Rb3I2 in R32 by rev-vdW-DF2 → density 2.83 g/cm3, density of states at the Fermi energy 0.184 per eV per atom
PdTe2 in P-3m1, +0.8% biaxial strain in the (0001) plane by DFT-PBEsol → resistivity ρ at 300 K 18 μΩ cm [experiment: unstrained PdTe2 (CdI2 type, P-3m1): resistivity 60 μΩ cm (ceramic, 300 K, electrical resistivity)]
brannerite-type V2ZnO6 by r2SCAN+U → density 4.37 g/cm3, energy relative to competing phases 4 meV/atom [experiment: V2ZnO6 (C2): density 4350 kg/m³]
ZnPt2Li in Fm-3m by phonons alone in PBEsol, at 300 K → electron mean free path λ (300 K) 33.0 nm
MnKCl3 in Pnma by r2SCAN+U → maximum altermagnetic splitting ΔE_max 0.05 eV, average altermagnetic (AM) splitting of opposite-spin bands 0.006 eV, E(lowest non-altermagnetic order) − E(lowest altermagnetic order) 4.5 meV per magnetic atom
NiHfGe in F-43m by rSCAN → computed E_g^dir 1.530 eV
TiPd in P4/mmm by DFT-PBEsol → lowest optical phonon frequency at Γ (imaginary shown as negative) 167.3 1/cm
SnSi4Ge5 in Cm, neutral vacancy on the Si sublattice (site 1 of 2), supercell size: 30 atoms by DFT-PBE → computed occupied-unoccupied gap 0.000 eV
Li3Sb in Fm-3m by DFT-HSE06 → computed lowest direct bandgap 3.13 eV, density 3.42 g/cm3, energy relative to competing phases -82 meV/atom [experiment: density 3.29 g/cm³ (β); Li3Sb (Fm-3m): smallest direct gap 3.1 eV (film, optical)]
Sc2WN4 in Fd-3m by DFT-HSE06 → computed band-gap energy 2.0 eV
PbCaF4 in I4_1/amd by DFT-r2SCAN → rigidity modulus 31 GPa, Young modulus 83 GPa
orthorhombic CsClO4 by DFT-r2SCAN → formation energy from the elements -0.8 eV atom⁻¹ [experiment: formation enthalpy -103.86 kcal/mol (orthorhombic, 298 K)]
CdNaP in P4/nmm by DFT-r2SCAN → ε_s 21
SnInGeTe in P-3m1 by DFT-r2SCAN → magnetization M 0.0 Bohr magnetons per atom
white tin (Sn) by DFT-r2SCAN → average volume per atom 28 Å3/atom [experiment: volume 27.06 Å³/atom (298 K, diffraction)]
Ti2HfSiO8 in Pm, ε_[010] = +1.5%, uniaxial by DFT-PBEsol → average electron effective mass 1.14 mₑ
Rb2BrCl in P4/mmm by DFT-PBEsol → G_H 7.58 GPa, VRH Young's modulus 19.49 GPa, highest zone-center phonon frequency of the computed cell 105.6 1/cm, mixing energy relative to RbCl and RbBr in the Fm-3m structure 8.440 meV/atom, Poisson's ratio (Voigt–Reuss–Hill average) 0.285, polycrystalline longitudinal sound velocity 2.829 km s⁻¹
RbAuS3 in C2/c by G0W0 with spin-orbit coupling → computed band-gap energy 3.3 eV
Al3Pt2MgLi2 in P-4m2 by DFT-r2SCAN → average volume per atom 14 Å3/atom
zinc blende InP, ε_[111] = +2.4%, uniaxial by DFT-PBEsol → Poisson's ratio (Voigt–Reuss–Hill average) 0.281, polycrystalline longitudinal sound velocity 4.725 km s⁻¹, transverse acoustic velocity v_T in polycrystalline form 2.606 km s⁻¹, θ_D^el 292.8 K [experiment: InP (zincblende, F-43m): Poisson's ratio 0.369 (300 K, stress and strain within {111} plane; derived from measured elastic constants, ultrasonic wave velocity); unstrained InP (F-43m): longitudinal speed of sound 5.13 km/s, Debye temperature 420 K; unstrained InP (zincblende, F-43m): transverse speed of sound 3.1 km/s (300 K)]
Hg2AgAsCl2 in I-42d by r2SCAN+D4, averaged at 300 K → mean hole effective mass m_h* 1.52 mₑ
Zn4Li4As3P in P-43m by DFT-HSE06 (remark: doubtful: it includes the strain energy of another functional's geometry) → mixing energy relative to LiZnP and LiZnAs in the F-43m structure 3.422 meV/atom
CrFeZnO4 in P-4m2 by DFT-r2SCAN → density 5.38 g/cm3, energy relative to competing phases 12 meV/atom, cohesive energy 4.96 eV atom⁻¹
Rb2Pt3O4 in Fmmm by DFT-HSE06 → computed lowest direct bandgap 2.91 eV, density 8.07 g/cm3
LiN in Immm by phonons alone in PBEsol, at 300 K → electron mean free path λ (300 K) 8.9 nm
BePt4Li4B in P4/m by phonons alone in r2SCAN, at 300 K (remark: relaxed again into space group P4/m) → electron MFP at 300 K from r²SCAN 35.8 nm
MgP4 in C2/c by DFT-r2SCAN → density 2.50 g/cm3, energy relative to competing phases -109 meV/atom, cohesive energy 3.45 eV atom⁻¹ [experiment: MgP4 (CdP4 type, P21/c): density 2.56 g/cm³ (powder, directly measured density)]
Li3CoMnO5 in C2/m by DFT-r2SCAN → magnetization M 0.0 Bohr magnetons per atom
B4P3N in Cm by DFT-PBE (remark: doubtful: it includes the strain energy of another functional's geometry) → formation energy from the elements -0.3 eV atom⁻¹
YLaO3 in R-3c by HSE06@PBE → computed E_g^dir 5.983 eV
Sr4Fe2O9C in Fmm2 by r2SCAN+U → average volume per atom 13 Å3/atom
NiZr3C4 in Immm by DFT-r2SCAN → computed band-gap energy 0.0 eV